r²SCAN gives ordered Cd$_{0.2}$Zn$_{0.8}$Se (I-4m2) a bulk modulus of 62 GPa. r²SCAN gives Sr$_{2}$Pd$_{3}$AsP$_{2}$ (Immm) a bulk modulus of 94 GPa. r2SCAN+rVV10 predicts that AsTe$_{3}$ (R-3m) has a bulk modulus of 62 GPa. r²SCAN gives Si$_{26}$C$_{27}$P (F-43m) a bulk modulus of 229 GPa. r2SCAN+U gives Ni$_{5}$HfO$_{4}$(BO$_{3}$)$_{2}$ (Pnma) a bulk modulus of 179 GPa. r2SCAN+rVV10 predicts that Ge$_{2}$SiSe$_{6}$ (C2/c) has a bulk modulus of 23 GPa. r²SCAN gives Sr$_{3}$OsO$_{6}$ (strontium osmium oxide) (P-1) a bulk modulus of 110 GPa. r²SCAN gives Nb$_{5}$Mn$_{4}$P$_{4}$ (niobium manganese phosphide) (I4/m) a bulk modulus of 186 GPa. r2SCAN+U predicts that double perovskite Sr2NiTeO6 (C2/m) has a bulk modulus of 143 GPa. r²SCAN predicts that AgCu$_{3}$S$_{2}$ (silver copper sulfide) (Ibam) has a bulk modulus of 58 GPa. PBEsol gives ordered TaW$_{0.8}$Mo$_{0.2}$ (P4/mmm) a bulk modulus of 261 GPa. BLYP predicts that EuPO$_{4}$ (P2$_{1}$/c) has a bulk modulus of 86 GPa. When it is measured, the bulk modulus is 127 GPa (polycrystal).